Simulation summary

- AlKRbF<sub>5</sub> [Pmmm]: LDA formation energy -3.5 eV atom⁻¹
- TiLiSCl<sub>3</sub> [P-31m]: rev-vdW-DF2 formation energy -1.7 eV atom⁻¹
- Hf<sub>2</sub>NbCr<sub>3</sub>N<sub>6</sub> [P3m1]: LDA (remark: doubtful: it includes the strain energy of another functional's geometry) formation energy -1.3 eV atom⁻¹
- InZn<sub>3</sub>Sr [I4mm]: SevenNet-l3i5 (machine-learned potential) formation energy -0.3 eV atom⁻¹
- Hf3Ti6CN2 [C2/m]: r2SCAN+D3(BJ)-ATM+SOC formation energy -0.9 eV atom⁻¹
- Ca2MgNpO6 [P21/c]: r2SCAN formation energy -3.2 eV atom⁻¹
- ScGeSbTe<sub>4</sub> [R3m]: PET-OMAD-S (machine-learned potential) (remark: doubtful: it includes the strain energy of another functional's geometry) formation energy -0.5 eV atom⁻¹
- rock-salt AgBr: r2SCAN formation energy -0.5 eV atom⁻¹ [measured: formation enthalpy = -23.9 kcal/mol (298 K)]
- Mg<sub>7</sub>Sc<sub>2</sub> [P-31m]: r2SCAN formation energy 0.0 eV atom⁻¹
- xenotime TmPO<sub>4</sub>: PBE+D3 formation energy -3.1 eV atom⁻¹ [measured: formation enthalpy = -1965 kJ/mol (powder, 298.15 K, oxide-melt solution calorimetry)]
- V<sub>2</sub>FeAg<sub>2</sub>RbO<sub>8</sub> [P-3]: r2SCAN+U formation energy -1.8 eV atom⁻¹
- MnGeCl<sub>4</sub> [C2/m]: r2SCAN+rVV10 formation energy -1.3 eV atom⁻¹